First-principles data

We ran DFT (r2SCAN) on the copper scandium indium oxide Cu3Sc2InO6 [C2/m] and found that its direction-averaged CLTE at 300 K is 2.934 ppm/K, its overall Grueneisen parameter (T = 300 K) is 0.481, its molar heat capacity at constant pressure and 300 K is 238.0 J/(mol K) and its entropy at 298.15 K is 272.2 J/(mol K).
When the scandium aluminum boride Sc3AlB8 [P6/mmm] is calculated with DFT-PBEsol, the direction-averaged CLTE at 300 K is 6.346 ppm/K, the overall Grueneisen parameter (T = 300 K) is 1.362, the molar heat capacity at constant pressure and 300 K is 192.4 J/(mol K) and the entropy at 298.15 K is 133.3 J/(mol K).
When the calcium aluminum sulfide CaAl2S4 [Fddd] is calculated with DFT (r2SCAN), the vibrational entropy S_vib at T = 50 K is 12.6 J/(mol K), the vibrational entropy S_vib at T = 100 K is 49.7 J/(mol K), the vibrational entropy S_vib at T = 200 K is 121.8 J/(mol K), the vibrational entropy S_vib at T = 298 K is 177.8 J/(mol K), the vibrational entropy S_vib at T = 600 K is 290.5 J/(mol K) and the vibrational entropy S_vib at T = 1000 K is 377.3 J/(mol K).
When chalcopyrite CuGaSe2 [I-42d] (at a pressure of 1 GPa) is calculated with PET-OMAD-S (machine-learned potential), the lowest ω_opt(Γ) (< 0 if imaginary) is 57.87 cm⁻¹, the direction-averaged CLTE at 300 K is 7.300 ppm/K, the overall Grueneisen parameter (T = 300 K) is 0.851, the molar heat capacity at constant pressure and 300 K is 94.88 J/(mol K) and the entropy at 298.15 K is 146.40 J/(mol K). Experiment gives CuGaSe2 (chalcopyrite, I-42d) at ambient pressure a linear thermal expansion coefficient of 13 10⁻⁶/K (along a).
When the nickel silicide Ni11Si5 [Pm-3m] is calculated with PBEsol+DMFT, the Sommerfeld parameter γ is 23.62 mJ/(mol K²).
We ran DFT (r2SCAN) on La2SF4 [R-3m] and found that its vibrational entropy S_vib at T = 50 K is 16.1 J/(mol K), its vibrational entropy S_vib at T = 100 K is 57.4 J/(mol K), its vibrational entropy S_vib at T = 200 K is 137.9 J/(mol K), its vibrational entropy S_vib at T = 298 K is 196.7 J/(mol K), its vibrational entropy S_vib at T = 600 K is 312.2 J/(mol K) and its vibrational entropy S_vib at T = 1000 K is 399.7 J/(mol K).
We ran DFT (r2SCAN) on intermetallic Ir7Zn [Fm-3m] and found that its E_above_hull is 16 meV/atom, its cohesive energy Ec is 6.46 eV atom⁻¹, its D(EF) is 0.75 per eV per atom, its unenhanced Sommerfeld coefficient γ is 14.24 mJ/(mol K²), its theoretical density is 20.74 g/cc and its formation energy E_f calculated with spin–orbit coupling (SOC) is -0.055 eV atom⁻¹.
We ran DFT (r2SCAN) on the cesium vanadium oxide CsV3O8 [P2_1/m] and found that its vibrational entropy S_vib at T = 50 K is 30 J/(mol K), its vibrational entropy S_vib at T = 100 K is 78 J/(mol K), its vibrational entropy S_vib at T = 200 K is 173 J/(mol K), its vibrational entropy S_vib at T = 298 K is 252 J/(mol K), its vibrational entropy S_vib at T = 600 K is 425 J/(mol K) and its vibrational entropy S_vib at T = 1000 K is 568 J/(mol K).
We ran DFT-PBEsol on the barium molybdenum oxide BaMoO4 [I4_1/amd] and found that its lowest ω_opt(Γ) (< 0 if imaginary) is 65.25 cm⁻¹, its orientationally averaged electronic relative permittivity εr,∞ is 3.206, its direction-averaged CLTE at 300 K is 4.765 ppm/K, its overall Grueneisen parameter (T = 300 K) is 0.459, its molar heat capacity at constant pressure and 300 K is 117.12 J/(mol K) and its entropy at 298.15 K is 158.16 J/(mol K). Measurements on BaMoO4 (I41/a) find a linear thermal expansion coefficient of 8.53 10⁻⁶/K (powder, 298 to 1273 K, high-temperature X-ray diffraction), a heat capacity of 114.7 J/(mol K) (298 K) and a standard entropy of 152.7 J/(mol K) (298.15 K, low-temperature calorimetry).
We ran PBEsol+DMFT on the hafnium cobalt germanide HfCoGe2 [P4/nmm] and found that its Sommerfeld parameter γ is 6.144 mJ/(mol K²).
When Rh3Au [Cmmm] is calculated with PBEsol+DMFT, the Sommerfeld parameter γ is 21.780 mJ/(mol K²).
When the manganese gallium aluminum oxide Mn2Ga3AlO8 [R-3m] (element: Al) is calculated with harmonic phonons (r2SCAN+U, with PBEsol+U's Born charges), the high-to-low edge ratio of the lowest vibrational band gap in r2SCAN with a Hubbard U correction (1 if no gap exists) is 1.02, the E_ZPE (r²SCAN+U) is 70.7 meV/atom, the vibrational contribution to the entropy at T = 298 K from r2SCAN with a Hubbard U correction is 234 J/(mol K), the phonon heat capacity at 298 K in the harmonic approximation (r2SCAN+U) is 260 J/(mol K), the average vibrational frequency of Al atoms (r2SCAN+U) is 401 cm⁻¹ and the average Al force constant from r2SCAN with a Hubbard U correction is 284 N/m.
We ran PBEsol+DMFT on VAu [P4/mmm] (+3% uniaxial strain along [001]) and found that its Sommerfeld parameter γ is 9.860 mJ/(mol K²).
We ran DFT (r2SCAN) on intermetallic ZrPtAuZn [F-43m] and found that its E_above_hull is 81 meV/atom, its cohesive energy Ec is 4.75 eV atom⁻¹, its D(EF) is 0.50 per eV per atom, its unenhanced Sommerfeld coefficient γ is 4.72 mJ/(mol K²), its theoretical density is 13.26 g/cc and its formation energy E_f calculated with spin–orbit coupling (SOC) is -0.684 eV atom⁻¹.
When intermetallic HfCo4Au [F-43m] is calculated with DFT (r2SCAN), the E_above_hull is 41 meV/atom, the cohesive energy Ec is 4.97 eV atom⁻¹, the D(EF) is 1.03 per eV per atom, the unenhanced Sommerfeld coefficient γ is 14.52 mJ/(mol K²), the theoretical density is 12.76 g/cc and the formation energy E_f calculated with spin–orbit coupling (SOC) is -0.205 eV atom⁻¹.
When AuCu3-type ScPd3 is calculated with DFT (r2SCAN), the heat capacity at constant volume (50 K) is 32.0 J/(mol K), the heat capacity at constant volume (100 K) is 69.6 J/(mol K), the heat capacity at constant volume (200 K) is 90.4 J/(mol K), the heat capacity at constant volume (298 K) is 95.6 J/(mol K), the heat capacity at constant volume (600 K) is 98.8 J/(mol K) and the heat capacity at constant volume (1000 K) is 99.2 J/(mol K).
When the lanthanum zinc oxide La2ZnO4 [Pnma] is calculated with DFT (r2SCAN), the vibrational entropy S_vib at T = 50 K is 16.1 J/(mol K), the vibrational entropy S_vib at T = 100 K is 53.2 J/(mol K), the vibrational entropy S_vib at T = 200 K is 123.9 J/(mol K), the vibrational entropy S_vib at T = 298 K is 179.2 J/(mol K), the vibrational entropy S_vib at T = 600 K is 289.8 J/(mol K) and the vibrational entropy S_vib at T = 1000 K is 376.6 J/(mol K).
We ran DFT (r2SCAN) on Mg2CuAu5 [Pbam] and found that its E_above_hull is 17 meV/atom, its cohesive energy Ec is 3.42 eV atom⁻¹, its D(EF) is 0.30 per eV per atom, its unenhanced Sommerfeld coefficient γ is 5.68 mJ/(mol K²), its theoretical density is 13.74 g/cc and its formation energy E_f calculated with spin–orbit coupling (SOC) is -0.376 eV atom⁻¹.
When intermetallic MgNi2Ga [Fm-3m] is calculated with PBEsol+DMFT, the Sommerfeld parameter γ is 6.288 mJ/(mol K²).
We ran PBEsol+DMFT on the (100) surface of RhCo2Ni [I4/mmm] (3.6 Å film) and found that its Sommerfeld parameter γ is 150.52 mJ/(mol K²).
When Zr4GeP2 [Cmcm] is calculated with DFT (r2SCAN), the E_above_hull is 62 meV/atom, the cohesive energy Ec is 5.97 eV atom⁻¹, the D(EF) is 0.32 per eV per atom, the unenhanced Sommerfeld coefficient γ is 5.25 mJ/(mol K²) and the theoretical density is 5.96 g/cc.
When NaLi4F5 [R-3m] is calculated with r2SCAN, harmonic, the upper-to-lower edge frequency ratio of the lowest phonon band gap (r2SCAN, 1 if no gap) is 1, the r2SCAN-calculated energy of zero-point motion is 57.0 meV/atom, the r2SCAN vibrational entropy at 298 K is 191 J/(mol K) and the harmonic vibrational heat capacity per unit volume at 298 K calculated with r2SCAN is 3.92 MJ/(m³·K).
When intermetallic AgCo7 [P-6m2] is calculated with PBEsol+DMFT, the Sommerfeld parameter γ is 202.32 mJ/(mol K²).
When calcite-type MgCO3 is calculated with DFT (r2SCAN), the heat capacity at constant volume (50 K) is 4.5 J/(mol K), the heat capacity at constant volume (100 K) is 24.5 J/(mol K), the heat capacity at constant volume (200 K) is 56.0 J/(mol K), the heat capacity at constant volume (298 K) is 74.0 J/(mol K), the heat capacity at constant volume (600 K) is 101.5 J/(mol K) and the heat capacity at constant volume (1000 K) is 114.5 J/(mol K). In the lab, it shows a heat capacity of 75.5 J/(mol K) (298.15 K, evaluated table of thermochemical data).
We ran DFT (r2SCAN) on CrPuS3 [Pnma] and found that its E_above_hull is 2 meV/atom, its cohesive energy Ec is 4.72 eV atom⁻¹, its D(EF) is 0.08 per eV per atom, its unenhanced Sommerfeld coefficient γ is 0.90 mJ/(mol K²), its theoretical density is 6.98 g/cc and its formation energy E_f calculated with spin–orbit coupling (SOC) is -1.586 eV atom⁻¹.
When AgPtSbO6 [P-31c] is calculated with DFT (r2SCAN), the heat capacity at constant volume (50 K) is 29.7 J/(mol K), the heat capacity at constant volume (100 K) is 71.1 J/(mol K), the heat capacity at constant volume (200 K) is 134.1 J/(mol K), the heat capacity at constant volume (298 K) is 170.1 J/(mol K), the heat capacity at constant volume (600 K) is 207.9 J/(mol K) and the heat capacity at constant volume (1000 K) is 217.8 J/(mol K).
We ran DFT (r2SCAN) on intermetallic La3Pt4Zn4 [Immm] and found that its V(300 K) is 20.66 Å³ per atom, its density at 300 K is 10.66 g/cc, its B_static is 101 GPa, its bulk modulus of elasticity at 0 K is 100 GPa, its bulk modulus of elasticity at 300 K is 96 GPa and its Cp(300 K) is 277 J/(mol K).
We ran r2SCAN, quasi-harmonic to first order, at constant pressure, with the electrons' part, if any on rock-salt PbTe [Fm-3m] and found that its Cp(300 K) from r2SCAN is 52.4 J/(mol K). Experiment gives it a heat capacity of 50.5 J/(mol K) (298 K).
When the iron telluride Fe5Te8 [C2/m] (in the unit cell of V5Te8) is calculated with PBEsol+DMFT, the Sommerfeld parameter γ is 123.57 mJ/(mol K²).
When intermetallic LuV2Al20 [Fd-3m] is calculated with DFT (r2SCAN), the E_above_hull is 0.0 meV/atom, the cohesive energy Ec is 3.91 eV atom⁻¹, the D(EF) is 0.34 per eV per atom, the unenhanced Sommerfeld coefficient γ is 18.4 mJ/(mol K²) and the theoretical density is 3.66 g/cc.
We ran PBEsol+DMFT on WTiS4 [P-6m2] and found that its Sommerfeld parameter γ is 3.228 mJ/(mol K²).
When the strontium iridium indium carbide Sr2IrInC [P4/mmm] is calculated with DFT (r2SCAN), the E_above_hull is 92 meV/atom, the cohesive energy Ec is 4.45 eV atom⁻¹, the D(EF) is 0.40 per eV per atom, the unenhanced Sommerfeld coefficient γ is 4.70 mJ/(mol K²), the theoretical density is 6.86 g/cc and the formation energy E_f calculated with spin–orbit coupling (SOC) is -0.306 eV atom⁻¹.